Simulation summary

Q: What does HSE give for a neutral Cu interstitial in MnGeCl4 (C2/m) (36-atom cell)?
A: The calculated max. energy gap near E<sub>F</sub> is 2.960 eV, the calculated energy gap between occupied and unoccupied states is 0.303 eV, the total magnetic moment per cell is 29 μB and the largest single-site spin moment (m<sub>max</sub>) is 4.593 μB.

Q: What does DFT-LDA give for V substituting for Pt in ZrPtS3Te (P3m1) (1 in 4) (remark: doubtful: the moment doesn't fit the electron count, so bands are partly filled on this k-mesh)?
A: The calculated max. energy gap near E<sub>F</sub> is 0.220 eV and the calculated energy gap between occupied and unoccupied states is 0.000 eV.

Q: What does r²SCAN+D3(BJ) give for VIn7Se8 (Cm) (far pair)?
A: The calculated max. energy gap near E<sub>F</sub> is 0.785 eV and the calculated energy gap between occupied and unoccupied states is 0.785 eV.

Q: What does DD-r²SCANH give for a neutral missing In atom in tetragonal In<sub>2</sub>HgS<sub>4</sub> (I4<sub>1</sub>/amd) (28-atom simulation cell)?
A: The calculated max. energy gap near E<sub>F</sub> is 0.442 eV, the calculated energy gap between occupied and unoccupied states is 0.000 eV, the total magnetic moment per cell is 3 μB and the largest single-site spin moment (m<sub>max</sub>) is 0.450 μB.
Experiment gives undoped In2HgS4 (Fd-3m) a band gap of 1.64 eV (300 K, optical transmission).

Q: What does MS1 give for Bi substituting for P in chalcopyrite MgGeP<sub>2</sub> (1 of 20 replaced)?
A: The calculated max. energy gap near E<sub>F</sub> is 1.667 eV and the calculated energy gap between occupied and unoccupied states is 1.667 eV.
Experiment gives undoped MgGeP2 (sphalerite, F-43m) a band gap of 2.0 eV.

Task: estimate the B1WC result for Sn substituting for Zr in ZrS (I41md) (1 in 18).
Answer: calculated max. energy gap near E<sub>F</sub> 0.378 eV and calculated energy gap between occupied and unoccupied states 0.378 eV
In the lab, undoped ZrS (NaCl type, Fm-3m) shows a band gap of 0 eV (a metal, no gap).

Q: What does r²SCAN give for a neutral Ga vacancy in CsGaS3 (P21/c) (40-atom cell)?
A: The calculated max. energy gap near E<sub>F</sub> is 1.880 eV and the calculated energy gap between occupied and unoccupied states is 0.245 eV.
In experiments on CsGaS3 (P21/c), the optical gap is 2.78 eV (at an unstated temperature, by diffuse reflectance spectroscopy, on a powder).

Task: estimate the GGA-PBEsol result for O substituting for F (3-fold site) in orthorhombic Cd<sub>2</sub>KF<sub>5</sub> (Immm) (1 of 20 replaced).
Answer: calculated max. energy gap near E<sub>F</sub> 2.366 eV and calculated energy gap between occupied and unoccupied states 0.303 eV